{"compound": "CoGa₂GeO₆", "space_group": "C2/c", "method": "r2SCAN+U", "field gradient Vzz (Co) [×10²¹ V/m²]": 10.6, "field gradient's asymmetry (Co)": 0.45, "quadrupole coupling size (Co) [MHz]": 107, "highest NQR line (Co) [MHz]": 22.6, "field gradient Vzz (Ga) [×10²¹ V/m²]": -5.51, "field gradient's asymmetry (Ga)": 0.70}
{"compound": "Hf4Ni7Ge6", "space_group": "Im-3m", "method": "DFT (r2SCAN)", "mean Bader charge (Hf) [e]": 1.67, "mean Bader charge (Ni) [e]": -0.44, "mean Bader charge (Ge) [e]": -0.60}
{"compound": "MgZnSe₂ (magnesium zinc selenide)", "space_group": "Pna2₁", "system": "lithium replacing zinc (LiZn)", "method": "r2SCAN+rVV10 with HSE06 band edges", "remark": "further charges may be stable", "zero phonon line (electron capture at charge 0) [eV]": 2.58, "relaxation energy (electron capture at charge 0) [eV]": 0.55, "mean phonon energy (electron capture at charge 0) [meV]": 28, "lower bound on the Huang Rhys factor (electron capture at charge 0)": 19.8, "classical barrier to nonradiative capture (electron capture at charge 0) [eV]": 1.89, "emission peak if radiative (electron capture at charge 0) [eV]": 2.03}
{"compound": "P₂TeY₃", "space_group": "P6₃/mmc", "method": "r2SCAN+rVV10", "band centre from the Fermi level (filled shells, Te 5p) [eV]": -3.79}
{"compound": "α-quartz SiO2", "space_group": "P3221", "method": "DFT-PBEsol", "volume [Å³/atom]": 12.9, "lab value": "volume 12.54 Å³/atom (diffraction)"}
{"compound": "NaLi₂RuH₅ (sodium lithium ruthenium hydride)", "space_group": "Immm", "method": "DFT (r2SCAN)", "field gradient Vzz (Na) [×10²¹ V/m²]": 1.99, "field gradient's asymmetry (Na)": 0.41, "quadrupole coupling size (Na) [MHz]": 4.99, "highest NQR line (Na) [MHz]": 2.57, "field gradient Vzz (Li) [×10²¹ V/m²]": 0.075, "field gradient's asymmetry (Li)": 0.24}
{"compound": "CaSb10O10S6", "space_group": "C2/c", "system": "Sb vacancy, site 8f at 0.23 0.41 0.13, in the growth that favours it most", "method": "r2SCAN with HSE06 band edges", "remark": "The perfect crystal gains by a distortion that a defect or a carrier set off in another calculation, so it is probably unstable at 0 K, and these numbers are for the undistorted form", "formation energy with Fermi level at valence band top (charge +3) [eV]": -0.65, "formation energy with Fermi level at valence band top (charge +1) [eV]": 0.32, "formation energy with Fermi level at valence band top (charge -1) [eV]": 2.46, "formation energy with Fermi level at valence band top (charge -3) [eV]": 5.07}
{"compound": "cation-ordered wurtzite N₄WZn₃", "system": "interstitial zinc (Znᵢ), at the chemical potentials of the host's decomposition phases", "method": "r2SCAN with HSE06 band edges", "remark": "further charges may be stable", "formation energy with Fermi level in mid gap [eV]": 3.09}
{"compound": "GaSn intermetallic", "space_group": "Cmcm", "method": "DFT (r2SCAN)", "nearest neighbours (Ga–Ga) [Å]": 2.77, "nearest neighbours (Ga–Sn) [Å]": 2.93}
{"compound": "IK₂O₆Tb", "space_group": "Fm3̄m", "method": "DFT (r2SCAN)", "remark": "4f levels left out", "calculated band gap [eV]": 3.08}
{"compound": "Ta₅VC₆ (tantalum vanadium carbide)", "space_group": "C2/m", "method": "DFT (r2SCAN)", "bulk modulus [GPa]": 316}
{"compound": "Pt₉CdIn₂ intermetallic", "space_group": "P3̄m1", "method": "hybrid DFT (HSE06)", "calculated band gap [eV]": 0.00}